| formula | symmetry | case | functional | remark | result | observed |
|---|---|---|---|---|---|---|
| Zr<sub>3</sub>Cr<sub>2</sub>Mn<sub>7</sub> | R-3m, No. 166 | - | r2SCAN meta-GGA | - | log moment slope with log volume 1.24; hydrostatic bulk modulus 81.1 GPa | - |
| MgHg<sub>3</sub>ZnTe<sub>5</sub> | R3m, No. 160 | uniaxial [11-20] strain of +2.4% | r2SCAN meta-GGA | doubtful: differences from other cells or methods may come from unequal k-meshes, smearings or other settings; without LO-TO splitting | highest zone-center phonon 259 cm-1 | - |
| cubic TiBr<sub>4</sub> | - | - | vdW-DF2 | - | volume 38 Å³/atom | volume 35.67 Å³/atom (diffraction) |
| α-Ta<sub>2</sub>C | P-3m1, No. 164 | - | HSE06 hybrid DFT | doubtful | mean Fermi velocity 5.021 10⁵ m/s | - |